First-principles data

When p-type conduction in Ba5Bi2OSe [No. 123] is calculated with HSE06 + SOC, the Seebeck coefficient at 600 K (doping 1e+18 per cm³) is 388 μV/K, the Seebeck coefficient at 600 K (doping 1e+19 per cm³) is 215 μV/K and the Seebeck coefficient at 600 K (doping 1e+20 per cm³) is 59 μV/K. When Cr3Si [Pm-3n] is calculated with PBEsol, the shear modulus is 167 GPa and the Young's modulus is 414 GPa. As measured, it has a shear modulus of 137 GPa and a Young's modulus of 351 GPa. We ran r2SCAN on Co21In2B6 [No. 225] and found that its formation energy is -0.06 eV/atom. When CaAgBi2 [No. 129] is calculated with r²SCAN+rVV10 (remark: metallic, and in good metals electrons carry most of the heat), the bulk over shear modulus is 2.74, the longitudinal sound speed is 2.89 km/s, the transverse sound speed is 1.43 km/s, the mean sound speed is 1.61 km/s, the Debye temperature is 160 K and the minimum lattice thermal conductivity is 0.36 W/(m K). We ran r2SCAN on Pd6S [P-31c] and found that its volume is 15.3 Å³/atom. When LaScZrIr2 [No. 119] is calculated with r2SCAN, the electrons per atom (filled shells, La 5d) is 2.1, the band centre from the Fermi level (filled shells, La 5d) is -2.45 eV, the electrons per atom (filled shells, La 4f) is 0.2, the band centre from the Fermi level (filled shells, La 4f) is -2.11 eV, the electrons per atom (filled shells, Sc 3d) is 1.8 and the band centre from the Fermi level (filled shells, Sc 3d) is -2.21 eV. When a (010)-oriented surface of K4ZnBi2 [No. 20] (a half-occupied layer of K termination above K2Zn, from the bulk band edges) is calculated with HSE06, the surface ionization energy is 2.59 eV. When RbAuThSe3 [No. 63] is calculated with r²SCAN+rVV10, the nearest neighbours (Au–Se) is 2.59 Å, the nearest neighbours (Th–Se) is 2.92 Å and the nearest neighbours (Rb–Se) is 3.42 Å. When K3WN3 [Cmcm] (temperature: 600, bands: hse06, carriers: holes, doping: 19) is calculated with phonons at Γ and the response to a field (r²SCAN), the static permittivity, as AMSET was given it is 10.0 and the polar phonon's effective energy is 38 meV. When CaCu2F11 [No. 140] is calculated with r²SCAN shifted to the HSE06 gap, the refractive index at 589 nm (across c) is 2.54 and the refractive index at 589 nm (along c) is 1.91. We ran r2SCAN on a (110)-oriented surface of V3Al [No. 223] (a half-occupied layer of V termination above V and, on the other side, a half-occupied layer of V termination above 2 Al) and found that its mean surface energy is 2.48 J/m² and its mean tensile surface stress averaged over directions is 1.3 N/m. We ran r²SCAN+rVV10 on Cr2TaS6 [C2/m] and found that its mean Bader basin volume (Cr) is 9.1 Å³, its mean Bader basin volume (Ta) is 11.5 Å³ and its mean Bader basin volume (S) is 23.7 Å³.